Computed values

| compound | space group | case | theory | remark | result | lab value |
|---|---|---|---|---|---|---|
| BiSb₃SeTe₅ | Cm | - | PBE+D3(BJ) | - | cell length a 7.376 angstrom; length of lattice vector b 4.253 angstrom; c 19.97 angstrom | - |
| Ge₂PoI₂ | R3m | - | HSE06 hybrid DFT | - | theoretical min. direct gap 1.02 eV | - |
| PbSnO3 | R-3 | - | HSE06 hybrid DFT | - | theoretical Eg 4.3 eV | PbSnO3 (Fd-3m): band gap = 2.8 eV (powder, UV-vis diffuse reflectance) |
| MgZnSe₂ | P4̄m2 | - | DFT (PBEsol) | - | theoretical density 4.241 g/cc; mean distance to the closest neighbouring atom 2.483 angstrom; mean nearest-neighbour (NN) distance of zinc for a coordination number of 4 2.459 angstrom; mean nearest-neighbour (NN) distance of magnesium for a coordination number of 4 2.555 angstrom | - |
| Mg₂ThSiN₄ | I4̄2m | - | r2SCAN, of the electrons alone, at long wavelengths | - | n 2.453; n_max − n_min 0.029 | - |
| Be₅Ge₃Si₂N₁₀ | P1 | - | DFT (PBE) | - | average volume per atom 9 Å³/atom | - |
| CaNiSn | P2₁/c | - | r2SCAN meta-GGA | - | average volume per atom 22 Å³/atom | - |
| Cs₂SbCl₆ | I4₁/amd | - | HSEsol | - | theoretical Eg 0.9 eV | - |
| EuPb₂Sb₂ | P3̄m1 | - | r2SCAN+rVV10 | the magnetic order is undecided | FM stabilisation energy against the most favourable competing order 1 meV per magnetic atom | - |
| PbSe | R-3c | - | HSE06 hybrid DFT | - | theoretical Eg 1.6 eV | PbSe (phase not stated): band gap = 0.27 eV (300 K, at L point) |
| Li₄FeN₂ | P1̄ | - | r2SCAN meta-GGA | - | formation energy per atom -0.4 eV/atom | - |
| KAuSe₂ | P4/mbm | - | r2SCAN meta-GGA | - | magnetic moment per atom 0.0 μB per atom | - |
| Cd2SeBr2 | P-3m1 | - | a calculation of effective masses (r2SCAN on HSE06+D3's structure, without spin-orbit coupling) | - | direction-averaged hole mass 1.15 m_0; electron density-of-states effective mass 1.19 m_0; minimum directional electron effective mass 0.24 m_0; m*e along the heaviest axis 14.07 m_0; energy of the next band above the CBM at the same k-point, relative to the CBM 1.80 eV; density of states effective mass of holes mdh 3.75 m_0 | - |
| cubic perovskite MgRbF₃ | Pm3̄m | - | DFT (PBE) | - | CBM effective mass 0.48 m_0 | - |
| RbFeOBr₂ | Pbcm | - | r2SCAN+rVV10 | - | maximum on-site magnetic moment 3.40 μ_B; magnetic polarization J 0.00 T; FM stabilisation energy against the most favourable competing order -364 meV per magnetic atom | - |
| Cs₃BaF₅ | P6̄m2 | - | r2SCAN meta-GGA | without LO-TO splitting | highest-frequency Γ mode without LO–TO splitting 336 1/cm | - |
| Ce₂Ti₃Ge₄ | P2₁/c | - | DFT (PBE) | - | theoretical density 6.80 g/cc; E_hull (compound itself excluded from the hull) -27 meV/atom; atomization energy per atom 5.13 eV/atom; N(EF) 1.31 per eV per atom | - |
| KCuAu₂S₂ | C2/m | - | r2SCAN meta-GGA | - | theoretical density 6.06 g/cc; atomization energy per atom 3.43 eV/atom | - |
| WMo2 | I4/mmm | - | DFT (PBE) | - | compression modulus 274 GPa | - |
| SbAsFeGaO₆ | R3 | 1 + 1 superlattice | DFT-LDA | not the ground state; doubtful | harmonic average of the effective mass of holes over crystal directions 1.792 m_0 | - |
| K4Br3F | Pm-3m | - | DFT (PBEsol) | - | compression modulus 17 GPa | - |
| HgZn₂S₃ | P3m1 | - | DFT (PBEsol) | doubtful | mean clamped-ion dielectric constant 7.736; static refractive index n(0) averaged over directions 2.781 | - |
| TiS2 | P-3m1 | sheet, 1 layer | DFT-LDA | - | cleaving energy 0.4 J m-2 | - |
| Ba₂ZrSi₂O₈ | P4bm | - | r2SCAN meta-GGA | - | average volume per atom 15 Å³/atom | - |